1. rhombohedral barium fluorosilicate (BaSiF6) in R-3m: PBEsol frequency of the lowest Γ-point optical mode (negative values denote imaginary frequencies) 11.45 cm⁻¹, average linear thermal expansion coefficient at 300 K 19.31 10⁻⁶/K, CTE perpendicular to c at 300 K 15.32 10⁻⁶/K, CTE ∥ c at 300 K 27.28 10⁻⁶/K, average Grüneisen parameter at 300 K 1.410, CP(T = 300 K) 159.68 J/(mol K)
2. rutile tin dioxide (SnO2) in P42/mnm, initially in the rutile phase: PBEsol frequency of the lowest Γ-point optical mode (negative values denote imaginary frequencies) 103.0 cm⁻¹, average linear thermal expansion coefficient at 300 K 3.447 10⁻⁶/K, CTE perpendicular to c at 300 K 3.158 10⁻⁶/K, CTE ∥ c at 300 K 4.024 10⁻⁶/K, average Grüneisen parameter at 300 K 0.753, CP(T = 300 K) 56.61 J/(mol K) [experiment: linear thermal expansion coefficient 4 10⁻⁶/K (tetragonal), linear thermal expansion coefficient 4 10⁻⁶/K (rutile, in the basal plane), linear thermal expansion coefficient 3.7 10⁻⁶/K (along c, 295 K), Grüneisen parameter 0.88, heat capacity 52.6 J/(mol K) (cassiterite, 298.15 K)]
3. FeB-type titanium monosilicide (TiSi) in Pnma: PET-OMAD-S (machine-learned potential) frequency of the lowest Γ-point optical mode (negative values denote imaginary frequencies) 171.5 cm⁻¹, average linear thermal expansion coefficient at 300 K 8.441 10⁻⁶/K, average Grüneisen parameter at 300 K 1.515, CP(T = 300 K) 42.64 J/(mol K), entropy at 298.15 K 41.02 J/(mol K) [experiment: linear thermal expansion coefficient 8.8 10⁻⁶/K (293 to 643 K), heat capacity 45.4 J/(mol K) (298 K), standard entropy 49 J/(mol K) (orthorhombic, 298 K)]
4. tetragonal iridium oxide (IrO2) in P42/mnm: PET-OMAD-S (machine-learned potential) frequency of the lowest Γ-point optical mode (negative values denote imaginary frequencies) 165.2 cm⁻¹, average linear thermal expansion coefficient at 300 K 2.293 10⁻⁶/K, average Grüneisen parameter at 300 K 0.709, CP(T = 300 K) 51.90 J/(mol K), entropy at 298.15 K 49.62 J/(mol K) [experiment: linear thermal expansion coefficient 3.8 10⁻⁶/K (in the basal plane, 300 K), heat capacity 57.3 J/(mol K) (298 K), standard entropy 51 J/(mol K) (tetragonal, 298 K)]